First-principles data

When triclinic HfZr3O8 (P-1, #2) is calculated with r²SCAN+rVV10, the rigidity modulus is 96 GPa and the Young's modulus of elasticity is 244 GPa. We ran vdW-DF2 on Fe replacing Ir (Fe_Ir) in cubic Ca4Ir (Pm-3m, #221) (substitution level 1/8) and found that its density of electronic states g(E) within roughly 0.4 eV on either side of the Fermi level is 0.712 states/eV per atom, its spin polarization ratio near the Fermi energy is -3.08 % and its largest on-site spin moment is 2.335 μ_B. We ran r2SCAN on Zn3BeS4 (R3m) and found that its slope of ω(P) for the highest-energy phonon is 6.8 cm-1/GPa, its −d ln ω_max/d ln V is 0.95, its minimum mode Grüneisen parameter γ_min (ω ≥ 50 cm-1) is -1.0 and its bulk modulus (K) is 82 GPa. We ran r2SCAN on Zr2In5 (P4/mbm) and found that its heat of formation is -0.36 eV atom⁻¹. When trigonal ScInGeBr6 (P312, #149) is calculated with r²SCAN+rVV10, the electron DOS effective mass is 12 m0, the effective DOS N_c (T = 300 K) is 9.8e+20 cm⁻³, the splitting between the lowest and second-lowest conduction bands is 0.00 eV, the hole effective mass is 1.4 m0, the m*_DOS,h is 1.7 m0 and the effective density of states at the valence band edge at 300 K is 5.7e+19 cm⁻³. We ran r²SCAN+rVV10 on a P31c Si3N4(10-10)/Cmc2_1 Ca3Ti2O7(100) junction and found that its work of separation per unit area is 2.22 J m-2, its shortest interfacial contact distance is 1.61 Å and its dipole potential step across the interface is 2.82 eV. We ran PBEsol on rhombohedral Ba2LaRuO6 (R-3, #148) (uniaxially strained by -1% along [11-20]) (remark: not the ground state) and found that its net spin moment is 0.30 μ_B/atom. When Mg vacancy in Mg2SiO4 (Cmc21) (site 4a at 0 0.36 0.17) is calculated with r²SCAN with HSE06 band edges, the unpaired-electron count n_unp at a net charge of -1 is 1 and the unpaired-electron count n_unp at a net charge of -2 is 0.00. We ran r²SCAN+rVV10 on a P4/mcc NbTe4(110)/F-43m BAs(110) junction and found that its shortest interfacial contact distance is 2.27 Å and its dipole potential step across the interface is -1.36 eV. When KBaBiWO6 (P21/m) is calculated with DD-r²SCANH with spin-orbit coupling, the computed bandgap energy is 4.14 eV. When hexagonal Sr2NiAuP2 (P-6m2, #187) is calculated with r2SCAN, the resistivity–mean free path product along the worst axis is 938 ×10⁻¹⁶ Ω m². When orthorhombic Sr2Mg3O5 (Immm, #71) is calculated with mBEEF, the computed bandgap energy is 2.60 eV. We ran r²SCAN with HSE06 band edges on the Mg/AlGaAs2(001) contact (remark: this method failed a lab check: a barrier's change between two contacts on one III–V crystal; this method failed a lab check: a barrier's change between two nitrides or other such compounds on Si or Ge) and found that its Schottky barrier height for holes is 0.836 eV. We ran HSE06 on cubic NiMn2S4 (Fd-3m, #227) and found that its computed bandgap energy is 0.00 eV. We ran r2SCAN on rhombohedral Mn2GaC (R3m, #160) and found that its largest sphere-integrated spin magnetic moment is 2.39 μ_B. In experiments on Mn2GaC (P63/mmc), the ordered moment is 1.51 μB (film, 150 nm, for Mn, 300 K, neutron diffraction). We ran SCAN+rVV10 on HfPt2Se5Te (Cm) and found that its computed bandgap energy is 0.70 eV. When an I4_1/amd Sn(100)/R-3m Bi2GeTe4(0001) junction is calculated with r²SCAN+rVV10, the shortest interfacial contact distance is 3.31 Å. When conduction-band electrons in rhombohedral BiScTe3 (R3m, #160) is calculated with HSE06 with spin–orbit coupling, the Seebeck coefficient at 900 K and a carrier concentration of 1e+18 cm⁻³ is 14 μV/K, the Seebeck coefficient at 900 K and a carrier concentration of 1e+19 cm⁻³ is -26 μV/K and the Seebeck coefficient at 900 K and a carrier concentration of 1e+20 cm⁻³ is -119 μV/K. When a (110)-oriented surface of monoclinic SrAsH (P2_1/m, #11) (12.6 Å thick) is calculated with PBEsol, the surface energy per unit area is 0.37 J m-2. We ran rVV10 on a sheet of ZrReSe4 (C2/m) (2 layers) (remark: doubtful: the cells may differ in a second way, such as a distortion that only some of them made, so their differences needn't come from the stated change) and found that its energy of cleavage is 0.45 J m-2. When WRh2 (Immm) is calculated with PET-OMat-S (machine-learned potential), the bulk modulus B_0 is 260 GPa. We ran r2SCAN on cubic VFeCoGa (F-43m, #216) (remark: doubtful) and found that its net spin moment is 0.26 μ_B/atom. We ran r2SCAN on tetragonal Ta2Co2InSb (I-42d, #122) and found that its linear pressure coefficient of E_g is 3.8 meV/GPa, its computed bandgap volume deformation potential α_V is -0.67 eV, its computed hydrostatic deformation potential of the lowest direct gap (dE/d ln V) is -0.67 eV and its modulus of hydrostatic compression is 177 GPa. When trigonal Ga2Al4N3As3 (P3m1, #156) (uniaxially strained by +1.6% along [1-100]) is calculated with r²SCAN+D3(BJ), the density of electronic states g(E) within roughly 0.4 eV on either side of the Fermi level is 0.073 states/eV per atom. We ran r2SCAN on Cs3(B12H12)Cl (R-3m) and found that its V_zz at the Cs nucleus is -4.95 ×10²¹ V/m², its Cs-site field-gradient asymmetry parameter is 0.06, its absolute value of eQV_zz/h at the cesium nucleus is 0.411 MHz, its highest nuclear quadrupole resonance frequency of cesium is 0.088 MHz, its V_zz at the Cl nucleus is -0.31 ×10²¹ V/m² and its Cl-site field-gradient asymmetry parameter is 0.00. We ran r2SCAN on orthorhombic CaRu2Ge2 (Fddd, #70) and found that its absorptive part of the interband relative permittivity at 0.5 eV is 29, its absorptive part of the interband relative permittivity at 0.75 eV is 23, its absorptive part of the interband relative permittivity at 1 eV is 22, its absorptive part of the interband relative permittivity at 1.25 eV is 22, its absorptive part of the interband relative permittivity at 1.5 eV is 15 and its absorptive part of the interband relative permittivity at 2 eV is 13. We ran r2SCAN on orthorhombic CaHoCuS3 (Cmcm, #63) (remark: 4f levels left out) and found that its energy above the hull (EAH) is 0.0 meV/atom and its mass density is 4.95 g/cm^3. We ran r2SCAN on tetragonal La2Ni4PdGa3 (P-4m2, #115) and found that its number of 5d electrons per lanthanum atom in filled states is 2.2, its La 5d-band center vs. E_F (occupied states) is -2.61 eV, its number of 4f electrons per lanthanum atom in filled states is 0.2, its La 4f-band center vs. E_F (occupied states) is -1.73 eV, its number of 3d electrons per nickel atom in filled states is 8.9 and its Ni 3d-band center vs. E_F (occupied states) is -1.83 eV. We ran PBEsol on a (110)-oriented surface of tetragonal Mg2TiAu3 (P4/mmm, #123) (6.7 Å thick) and found that its density of electronic states g(E) within roughly 0.2 eV on either side of the Fermi level is 0.692 states/eV per atom and its largest on-site spin moment is 0.291 μ_B. We ran r²SCAN+U on trigonal NiPtIrO6 (P-31c, #163) and found that its number of 2p electrons per oxygen atom in filled states is 4.8 and its O 2p-band center vs. E_F (occupied states) is -4.08 eV. We ran r²SCAN+rVV10 on orthorhombic ScSbTe (Pnma, #62) and found that its volume per atom is 25.2 A^3/atom. We ran r²SCAN+rVV10 on a P6_3/mmc Dy(10-10)/P4/nmm LaCuOS(001) junction and found that its shortest interfacial contact distance is 2.59 Å and its dipole potential step across the interface is -0.49 eV.